DFT results

crystal & space group & case & theory & V/N [Å^3/atom] & experiment \\
\hline
Si$_{2}$CN$_{4}$ & No. 41 & -0.5% strain applied along the [010] axis & SevenNet-l3i5 (machine-learned potential) & 13.4 & - \\
NiSrGe & No. 62 & - & DFT (r2SCAN) & 22.5 & volume = 22.71 Å³/atom (293 K, diffraction) \\
Al$_{16}$Ru$_{7}$Zr$_{6}$ & No. 225 & - & DFT (r2SCAN) & 16.0 & - \\
ThMnKSe$_{4}$ & No. 11 & - & r2SCAN+rVV10 & 27.4 & - \\
Al$_{2}$Pd$_{4}$BaSi$_{2}$ & No. 123 & - & DFT (r2SCAN) & 17.3 & - \\
GaPTeS$_{3}$ & No. 1 & - & r2SCAN+rVV10 & 25.1 & - \\
Ti$_{2}$AuGdO$_{6}$ & No. 26 & - & DFT (r2SCAN) & 11.5 & - \\
RuNiSrGe$_{2}$ & No. 119 & - & DFT (r2SCAN) & 18.5 & - \\
ordered Ta$_{5}$Te$_{2.5}$Se$_{6.5}$ & No. 36 & - & r2SCAN+rVV10 & 22.5 & - \\
PdNiNb$_{2}$Ta$_{2}$ & No. 99 & - & hybrid DFT (HSE06) & 16.1 & - \\
BiAuKBr & No. 164 & - & optB86b-vdW & 41.6 & - \\
Nb5Si3 & I4/mcm & - & PBE+D3 & 15.7 & volume = 15.91 Å³/atom (diffraction) \\
SnAu$_{2}$Ba$_{2}$As & No. 187 & - & DFT (r2SCAN) & 29.9 & - \\
NbTaO$_{5}$ & No. 8 & - & AM05 & 17.2 & - \\
InCd$_{3}$Pt$_{4}$ & No. 139 & - & r2SCAN+rVV10 & 16.9 & - \\
CuPd$_{6}$Pa & No. 123 & - & DFT (r2SCAN) & 15.8 & - \\